DFT results

[AM05] K2TlPO4 (I-42m): volume per atom = 18.1 Å3/atom
[r2SCAN] CuScOS (P222_1): copper 3d occupation number per atom = 9.7, Cu 3d-band center vs. VBM (occupied states) = -1.69 eV, scandium 3d occupation number per atom = 1.3, Sc 3d-band center vs. VBM (occupied states) = -4.21 eV, oxygen 2p occupation number per atom = 4.9, O 2p-band center vs. VBM (occupied states) = -4.47 eV
[r2SCAN+rVV10] Tl2BaThBr8 (Pmmm): main component Vzz of the EFG tensor at Th = -14.6 ×10²¹ V/m², electric field gradient asymmetry η at the thorium nucleus = 0.99, Th NQCC (absolute value) = 1100 MHz, position of the highest-frequency peak in the thorium NQR spectrum = 292 MHz
[r2SCAN+rVV10] K4AuICl2 (P2/m): dNN(K–Cl) = 3.13 Å, dNN(K–Au) = 3.34 Å, dNN(K–I) = 3.40 Å
[PET-OMat-S (machine-learned potential)] RhCo7 (Fm-3m) (remark: without LO-TO splitting): highest optical phonon frequency at Γ = 265 cm⁻¹
[r2SCAN] Ba5Nb4O15 (P-3m1), neutral Nb vacancy, Wyckoff 2c, x = 0, y = 0, z = 0.32, niobium-rich: formation energy before geometry optimization = 18.36 eV, change in net magnetic moment = 1 μ_B
[r2SCAN with HSE06 band edges] TbTaO4 (C2/c), N on O's site, site 8f at 0.24 0.47 0.21, in the growth that favours it most: E_f(q = +3, EF = E_VBM) = -2.05 eV, E_f(q = +2, EF = E_VBM) = -1.12 eV, E_f(q = 0, EF = E_VBM) = 2.35 eV, E_f(q = -1, EF = E_VBM) = 4.24 eV
[PBEsol] TiVMo2N2 (Imm2): longitudinal wave speed cL in a polycrystal = 7.717 km/s, aggregate shear-wave velocity VS = 4.361 km/s, Debye temperature (elastic) = 644.5 K
[r2SCAN] Ni2Pd6Zn (Fmmm): average Bader charge of Ni = 0.31 e, average Bader charge of Pd = -0.20 e, average Bader charge of Zn = 0.55 e
[HSE06] Nb5Rh (P2/m): computed electronic band gap = 0.00 eV
[r2SCAN+rVV10] AgCuSnTe3 (P21/m): elastic constant C46 = -3.8 GPa
[HSE06 + SOC] wurtzite InP (P63mc), electrons: peak thermoelectric power factor per relaxation time at 300 K for a thermopower magnitude of 100 μV/K or more = 1.2 ×10¹⁰ W/(m K² s), peak thermoelectric power factor per relaxation time at 600 K for a thermopower magnitude of 100 μV/K or more = 3.5 ×10¹⁰ W/(m K² s)
[LDA] Rb2Cu2TiS4 (P4_2/mcm): cell length a = 5.438 Å, length of lattice vector c = 12.864 Å [measured: a = 5.605, c = 13.154 Å (153 K, diffraction)]
[r2SCAN] LiYbW2O8 (P2/c): formation energy per atom = -2.65 eV atom⁻¹
[HSE06 + SOC] Zn(IO3)2 (P2_1), electrons in the conduction band: Seebeck coefficient α for a doping density of 1e+18/cm³ at 600 K = -730 μV K⁻¹, Seebeck coefficient α for a doping density of 1e+19/cm³ at 600 K = -531 μV K⁻¹, Seebeck coefficient α for a doping density of 1e+20/cm³ at 600 K = -333 μV K⁻¹, Seebeck coefficient α for a doping density of 1e+21/cm³ at 600 K = -137 μV K⁻¹
[r2SCAN] Ba2HfTaS6 (R-3m): dNN(Ta–S) = 2.42 Å, dNN(Hf–S) = 2.51 Å, dNN(Ba–S) = 3.44 Å
[r2SCAN] Ni4RhPt (P4/mmm): mean imaginary dielectric constant ε₂ due to interband transitions at wavelengths of 800 to 2500 nm = 46
[r2SCAN+rVV10] amorphous Nb58Zr42 oxide (remark: a learned potential made the glass): density = 4.774 g cm⁻³, elastic modulus = 91.534 GPa, average coordination number of the cations = 6.070, average bond distance = 2.041 Å, formation energy per atom (E_form) = -3.162 eV atom⁻¹
[r2SCAN] MoIr2 (Pnma): modulus of elasticity in shear = 200 GPa, Young's modulus E = 503 GPa, negative ratio of transverse to axial strain = 0.26, density = 18.3 g cm⁻³, bulk modulus of elasticity = 350 GPa, AU = 0.02
[HSE06] SiO2 (P6_322), Cu-on-Si substitution, on 1 of 12 sublattice sites: energy of substitution = 11.73 eV
[r2SCAN] Hf3RhO (Cmcm): average Bader volume per Hf atom = 15.2 Å^3, average Bader volume per Rh atom = 24.9 Å^3, average Bader volume per O atom = 10.7 Å^3
[r2SCANh] Zn2SnS4 (I-4): computed electronic band gap = 2.61 eV
[r2SCAN+rVV10] CsYS4 (P4/nbm): volume per atom = 25.2 Å3/atom
[r2SCAN] Zn0.743Pb0.257Se (F-43m), statistically disordered mixed crystal (remark: The cell didn't keep the structure that is given, since its atoms moved up to 1.6 Å from their sites and it was strained by 9%, so its values are those of a distorted form): enthalpy of mixing = 34.3 meV atom⁻¹, interaction parameter Ω = 0.359 eV per shared site, density = 5.86 g cm⁻³, excess volume relative to Vegard's law = -2.2 %
[PET-OMAD-S (machine-learned potential)] SnPbGe2 (Pmc21): frequency of the lowest Γ-point optical mode (negative values denote imaginary frequencies) = 18.20 cm⁻¹
[r2SCAN with HSE06 band edges] WSi2–Si (111) interface, with segregated Se (remark: this method failed its lab check): electron injection barrier = 0.34 eV, hole injection barrier = 0.78 eV
[r2SCAN+rVV10] δ-NbN (100) on top of orthorhombic Pd3S (110): W_sep = 2.11 J/m^2, minimum interfacial distance = 2.10 Å, ΔΦ (NbN relative to Pd3S) = -1.83 eV
[r2SCAN+rVV10] a-(ZnO)0.883(Al2O3)0.117 (remark: a learned potential made the glass; this method failed its lab check; its conductivities tend to be low): AF thermal conductivity at 100 K = 0.441 W/mK, AF thermal conductivity at 150 K = 0.567 W/mK, AF thermal conductivity at 200 K = 0.651 W/mK, AF thermal conductivity at 250 K = 0.710 W/mK, AF thermal conductivity at 400 K = 0.800 W/mK, AF thermal conductivity at 500 K = 0.827 W/mK
[r2SCAN+U] KSrPuBr6 (P-31c): Sr NQCC (absolute value) = 11.7 MHz, position of the highest-frequency peak in the strontium NQR spectrum = 1.96 MHz, main component Vzz of the EFG tensor at Br = -8.22 ×10²¹ V/m², electric field gradient asymmetry η at the bromine nucleus = 0.80, Br NQCC (absolute value) = 61.3 MHz, position of the highest-frequency peak in the bromine NQR spectrum = 33.8 MHz
[HSE06] Li3NbO4 (P2/c), Ti-on-Nb substitution (remark: further charges may be stable): (−/+) thermodynamic transition level above the valence band edge = 1.25 eV, (−/+) thermodynamic transition level below the conduction band edge = 4.23 eV
[r2SCAN] Pd3Zn3Si (R-3m): product of resistivity and electron mean free path along the least favourable axis = 12.3 ×10⁻¹⁶ Ω m²
[mBJ] CuCdInS3 (Cm) (remark: doubtful): hole effective mass (harmonic mean over directions) = 0.726 m_0